Simulation summary

crystal; space group; case; theory; remark; result; lab value
Al1 Ga4 Rh1 Y1; #123; -; r²SCAN; -; "stiffness matrix element C11 185 GPa; stiffness matrix element C12 33.3 GPa; stiffness matrix element C13 65.7 GPa; stiffness matrix element C33 185 GPa; stiffness matrix element C44 60.3 GPa; stiffness matrix element C66 41.6 GPa"; -
Zn2Sn2Sb3As; C2; holes; HSE06 + SOC; -; "Seebeck coefficient (1e+18 cm⁻³ doping, 300 K) 318 uV/K; Seebeck coefficient (1e+19 cm⁻³ doping, 300 K) 158 uV/K; Seebeck coefficient (1e+20 cm⁻³ doping, 300 K) 69 uV/K"; -
Pd9 Y1 Zr2; #123; -; r²SCAN; -; "real part of the dielectric function at 633 nm 32; imaginary part of the dielectric constant at a wavelength of 633 nm 35"; -
Bi2 O2 Se3 Sr2; #12; point defect Se_O; r2SCAN with HSE06 band edges; further charges may be stable; "unpaired electron count at charge +1 1; unpaired electron count at charge 0 0.00; unpaired electron count at charge -2 0.00"; -
Am1 Mn3 O12 Ra4; #166; -; r2SCAN+U shifted to the HSE06 gap; -; "direct absorption edge (α = 1 μm⁻¹) 2.94 eV; calculated absorption onset energy minus bandgap 0.14 eV; direct absorption edge (α = 10 μm⁻¹) 3.58 eV; α at 589 nm (direct transitions only) 0.00 per μm; η_max of an ideal 0.5 μm thick solar cell (direct transitions only) 3.1 %"; -
Sc2TiIr3; Cmmm; -; r²SCAN; -; "unscreened Drude plasma frequency ħω_p 5.14 eV; smallest eigenvalue of the unscreened plasma frequency tensor 3.36 eV; lowest-energy plasmon 12.98 eV; solar absorptivity of the opaque material 43 %; daylight transmittance of a 10 nm film 28 %; hyperbolic bandwidth 0.00 eV"; -
Ga1 Mo1 Zr2; #123; -; r²SCAN; -; "real part of the dielectric function at 633 nm 10; imaginary part of the dielectric constant at a wavelength of 633 nm 27"; -
CsVAt3; P63/mmc; -; r2SCAN+rVV10; -; "m*_DOS (electrons) 2.9 m0; effective density of states in the conduction band at room temperature 1.2e+20 per cm³; energy of the next same-spin conduction band above the lowest conduction band 0.00 eV; effective mass of holes 4.3 m0; valence-band density-of-states effective mass 6.5 m0; valence band effective density of states Nv at room temperature 4.2e+20 per cm³"; -
Tl2NiI2Cl2; Fmmm; -; r2SCAN+U+rVV10 shifted to the HSE06 gap; -; "static refractive index n(0) 2.21; electronic dielectric constant 4.87; real part of the complex refractive index at 589 nm 2.43; long-wavelength Δn 0.155; Δn at 589 nm 0.428; direct absorption edge (α = 1 μm⁻¹) 2.16 eV"; -
Bi1 In2 Te4; #126; negative charge carriers (e⁻); r2SCAN + SOC; The undoped crystal's own electrons and holes change the coefficient by 10 μV/K or more up to 10¹⁸ per cm³ at 600 K and up to 10¹⁹ at 900 K, and the second set's often at heavier doping and lower temperature too. Those values, of which some even have their sign reversed, hang on the gap, and on giving electrons and holes the same relaxation time. r2SCAN usually makes a gap too narrow. HSE06 gives these bands a gap of 1.17 eV; "Seebeck coefficient (1e+18 cm⁻³ doping, 300 K) -666 uV/K; Seebeck coefficient (1e+19 cm⁻³ doping, 300 K) -467 uV/K; Seebeck coefficient (1e+20 cm⁻³ doping, 300 K) -268 uV/K; Seebeck coefficient (1e+21 cm⁻³ doping, 300 K) -74 uV/K"; -
O6 Os2 Rb1; #227; -; vdW-DF2; -; calculated band gap 0.00 eV; band gap = 0 eV (a metal, no gap)
Bi2 O5 Sr2; #14; -; r²SCAN; -; "shortest Bi–O distance 2.06 Å; shortest Sr–O distance 2.43 Å"; -
BaSrMgAs2; Cmc21; -; HSE06 + SOC; -; intrinsic charge-carrier density (ni, 900 K) 6.9e+15 per cm³; -
Ba2 Bi1 Na1 Se1; #194; -; DD-r2SCANH with spin-orbit coupling; -; calculated band gap 1.09 eV; -
As1 C2 Sn1 V4; #187; -; r²SCAN; -; "μ0M 0.12 T; Fermi-level spin polarization 10 %"; -
Ag3 Ge1 S2 Se2; #5; at 300 K; r²SCAN; "metallic, and in good metals electrons carry most of the heat; the lattice part leaves out scattering by electrons, so may be too high"; "κph ∥ a 0.77 W/(m K); lattice thermal conductivity along the b axis 0.65 W/(m K); κ_lat (c axis) 0.72 W/(m K)"; -